| formula | space group | case | experimental value | functional | remark | calculated band-gap energy [eV] |
|---|---|---|---|---|---|---|
| SrRu2Si2 | I4/mmm | - | - | TPSS | - | 0.00 |
| MgCdZnSe$_3$ (10$\bar{1}$0) surface | P6$_3$mc | 7.2 Å thick layer | - | r2SCAN+D3(BJ) | - | 2.20 |
| PbCuSF | P4/nmm | - | - | HSE06 hybrid DFT | - | 1.90 |
| CaGeS$_2$ | Pmn2$_1$ | - | - | HSE06 hybrid DFT | - | 1.58 |
| VNi$_2$Zn | P4/mmm | - | - | HSE06 hybrid DFT | - | 0.00 |
| Ga2Bi2Se5 | P-3m1 | - | - | r2SCAN+rVV10 | - | 0.00 |
| GaTaO4 | Cmmm | - | GaTaO4 (P2/c): band gap 4.61 eV (powder, diffuse reflectance) | DD-RSH-CAM | - | 4.78 |
| Cs$_2$YbMgAs$_2$ | P$\bar{4}$m2 | - | - | HSE06 hybrid DFT | - | 1.29 |
| Mn2AgSnS4 | I-4 | - | - | PBEsol+DMFT | - | 0.00 |
| MgZnSi$_2$Sb$_2$P$_2$ | C2 | - | - | HISS | - | 1.33 |
| Rb$_3$K$_3$CaBr$_8$ | R$\bar{3}$m | - | - | HSE06 hybrid DFT | - | 5.68 |
| PaPuCl5 | P21/m | - | - | HSE06 hybrid DFT | - | 0.68 |
| wurtz-stannite Li$_2$CdGeO$_4$ | - | start: r²SCAN | - | GW (G₀W₀@r2SCAN) | - | 5.06 |
| RbLiGd$_2$S$_4$ | Cmcm | - | - | HSE06 hybrid DFT | - | 2.82 |
| Co$_3$NiIn$_{12}$ | Amm2 | at p = 3 GPa | - | DFT (PBEsol) | - | 0.00 |
| Cd$_5$Zn$_2$Se$_3$Te$_4$ | R3m | - | - | HSE06 hybrid DFT | - | 1.05 |
| R-Nb$_2$O$_5$ | C2/m | (010) plane strained biaxially by -2% | unstrained Nb2O5 (phase not stated): band gap 3.4 eV (approximate) | HSE06 hybrid DFT | - | 3.60 |
| LiVO2 | P63/mmc | on the lattice of LiNbO2 | - | DFT (PBEsol) | - | 0.32 |
| Ra$_2$UO$_3$N | Immm | - | - | r2SCAN meta-GGA | - | 1.41 |
| ordered Mg$_{0.5}$Zn$_{2.5}$Ir | Amm2 | - | - | r2SCAN meta-GGA | - | 0.00 |
| SbInF$_6$ | R$\bar{3}$ | - | - | MGGAC | - | 3.70 |
| Cu3Bi3Te5Se | Cm | - | - | HSE06 hybrid DFT | doubtful: the cells may differ in a second way, such as a distortion that only some of them made, so their differences needn't come from the stated change | 0.77 |
| CaBiO(CO3)F | Pcca | - | - | HSE06 hybrid DFT | - | 4.04 |
| MoSn$_{16}$Ge$_{15}$Si$_{31}$As | P1 | - | - | HSE06 hybrid DFT | - | 0.80 |
| KAgZrS$_3$ | P2$_1$/m | - | - | HSE06 hybrid DFT | - | 1.65 |
| PtSiSb | P2$_1$/c | - | - | r2SCAN meta-GGA | - | 0.18 |
| Pb$_2$ScBiO$_6$ | Fm$\bar{3}$m | - | - | MS2 | - | 2.48 |
| Y$_2$Te$_3$ | Immm | - | - | HSE06+D3 | - | 0.90 |
| KMoO(PO$_4$)Cl | P4/nmm | - | - | HSE06 hybrid DFT | - | 2.86 |
| PbZn$_{31}$S$_{32}$ | P$\bar{4}$3m | - | - | HSE06 hybrid DFT | - | 2.34 |
| AgTlS | Pnma | - | - | r2SCAN meta-GGA | - | 0.66 |
| AgS$_2$Cl | C2/m | - | - | r2SCAN+rVV10 | - | 0.53 |